{"compound": "H2 La2 Si1", "space_group": "P-3m1", "method": "r²SCAN", "enthalpy of formation [eV/atom]": -0.63}
{"compound": "Li19 Nb3 Rh2 Te5", "space_group": "P4mm", "system": "wavelength: 633, thickness: 10", "method": "r2SCAN, from the optical spectrum", "intraband plasma frequency [eV]": 2.11}
{"compound": "B1 Ge1 Li1 S4", "space_group": "I-4", "method": "PET-OMat-S+D3(BJ) (machine-learned potential)", "lowest optical phonon frequency at Γ (imaginary shown as negative) [cm-1]": 116.2, "Tr(κ_L)/3 at 300 K [W/(m K)]": 7.731, "in-plane (⊥ c) lattice thermal conductivity at 300 K [W/(m K)]": 7.381, "phonon thermal conductivity along the c-axis at 300 K [W/(m K)]": 8.432, "orientation-averaged phonon thermal conductivity at 300 K for isotopically pure material [W/(m K)]": 7.873}
{"compound": "B-doped Si (10^19.4 cm⁻³) grown at 900 °C", "method": "HSE (25% exact exchange in Si, 33% in Ge) defect energies with mass action", "remark": "an upper limit", "log10 of the number of compensating elementary charges per cm³": 12}
{"compound": "C5 Cl8 N4", "space_group": "I-4", "method": "r2SCAN+rVV10", "ρ [g/cm³]": 1.73, "cohesive energy [eV/atom]": 3.87}
{"compound": "B3 H11 Li2", "space_group": "P1", "method": "GGA-PBE", "ρ [g/cm³]": 0.68, "E_compound − E_competing phases [meV/atom]": 41, "cohesive energy [eV/atom]": 3.17}
{"compound": "(PH2Cl)(PCl3)(POCl3)·H2O", "space_group": "P1", "method": "r2SCAN+rVV10", "magnetic moment [μB per atom]": 0.00}
{"compound": "Ba3 F1 N4 Re1", "space_group": "I4/mcm", "method": "HSE", "calculated E_g (direct) [eV]": 2.95}
{"compound": "GaAl3N4", "space_group": "C222", "system": "neutral N vacancy (next to 2 Al and 2 Ga), under -2.4% of biaxial strain in the (110) plane ({100} on the underlying cubic axes), 32-atom cell", "method": "GGA-PBEsol", "remark": "doubtful", "total spin moment per cell [Bohr magnetons]": 0.186, "largest single-site spin moment (m_max) [Bohr magnetons]": 0.024}
{"compound": "rubidium copper trichloride", "space_group": "P4/mbm", "method": "r²SCAN", "site magnetic moment (max.) [Bohr magnetons]": 0.43, "magnetization [T]": 0.00, "E(lowest non-FM order) − E(FM) [meV per magnetic atom]": -49}
{"compound": "Cs2 H5 Ru1", "space_group": "Cm", "method": "r²SCAN", "ρ [g/cm³]": 4.01, "E_compound − E_competing phases [meV/atom]": -89, "cohesive energy [eV/atom]": 2.66}
{"compound": "wurtzite magnesium sulfide", "space_group": "P63mc", "experiment": "MgS (Fm-3m): volume 17.61 Å³/atom (diffraction)", "method": "GGA-PBEsol", "mean atomic volume [A^3/atom]": 22.5}
{"compound": "CsCl-type RhIn", "space_group": "Pm-3m", "method": "GGA-PBEsol", "remark": "without LO-TO splitting", "ω_max(Γ) [cm-1]": 179}
{"compound": "Ge1 N1 Nb3", "space_group": "Cmcm", "method": "r²SCAN", "enthalpy of formation [eV/atom]": -0.84}
{"compound": "Sc2 Se1 Te2", "space_group": "R-3m", "system": "sheet, thickness 1 layer", "method": "SevenNet-0 (machine-learned potential)", "remark": "doubtful: it includes the strain energy of another functional's geometry", "enthalpy of formation [eV/atom]": -1.41}
{"compound": "B1 zirconium nitride", "system": "-1% equibiaxial strain in (001)", "experiment": "unstrained ZrN (Fm-3m): volume 11.99 Å³/atom (diffraction)", "method": "GGA-PBEsol", "mean atomic volume [A^3/atom]": 11.6}
{"compound": "As2 B1 Ga1", "space_group": "R3m", "method": "GGA-PBEsol", "remark": "doubtful: the gap is so narrow that the bands may be inverted", "directional harmonic mean hole mass ⟨1/m_h*⟩⁻¹ [m0]": 0.150}
{"compound": "iron(III) niobate", "space_group": "I-4m2", "method": "r2SCAN+rVV10", "magnetic moment [μB per atom]": 0.00}
{"compound": "BaGaGeH", "space_group": "P3m1", "method": "PBEsol+SOC", "calculated energy gap [eV]": 0.16}
{"compound": "Ac1 Lu1 Pt1", "space_group": "P4/nmm", "method": "r2SCAN+rVV10", "ρ [g/cm³]": 11.95, "cohesive energy [eV/atom]": 5.78, "N(E_F) [per eV per atom]": 0.942}
{"compound": "Br3 F1 Na4", "space_group": "Pm-3m", "method": "GGA-PBE", "orientationally averaged electronic relative permittivity ε_r,∞": 2.590, "zero-frequency electronic refractive index (directional average)": 1.609, "optical anisotropy Δn (n_e − n_o)": 0.000}
{"compound": "zinc-blende ZnS", "space_group": "F-43m", "system": "temperature: 300", "method": "r²SCAN", "largest principal value of the r2SCAN BTE lattice thermal conductivity tensor at 300 K [W/(m K)]": 35.90, "directionally averaged lattice thermal conductivity κ_l at 300 K for a monoisotopic composition (Peierls–Boltzmann equation, r2SCAN) [W/(m K)]": 40.34, "r2SCAN BTE 4ph share of heat-carrying phonon scattering at T = 300 K [%]": 19, "mean free path above which phonons carry half of the heat at 300 K (Boltzmann transport, r²SCAN) [nm]": 288.9}
{"compound": "cubic titanium carbide", "experiment": "shear modulus 186 GPa (face centered cubic), Young's modulus 430 GPa (298 K), C11 500 GPa (NaCl structure), C12 113 GPa (NaCl structure)", "method": "GGA-PBEsol", "density of states within about 0.2 eV of the Fermi energy [states/eV per atom]": 0.150, "mean Fermi speed [10⁵ m/s]": 5.642, "Hill-averaged shear modulus G_H [GPa]": 188.0, "VRH-averaged elastic modulus E [GPa]": 456.8, "second-order elastic constant C11 [GPa]": 555.7, "second-order elastic constant C12 [GPa]": 122.2}
{"compound": "Ge1 O8 Si3", "space_group": "C2", "method": "GGA-PBEsol", "calculated minimum direct band gap [eV]": 4.762}